Simulation summary

Q: What does PET-OMAD, Reuss's bound at 300 K, on a structure that the potential relaxed and DFT didn't give for alpha-WB (I41/amd)?
A: The B_0 is 299 GPa.
Measurements on it find a bulk modulus of 381 GPa (powder, radial X-ray diffraction in a diamond anvil cell to 36 GPa).

Q: What does r2SCAN meta-GGA give for Mn2Au4Zn3 (C2/m)?
A: The heat of formation is -0.23 eV per atom.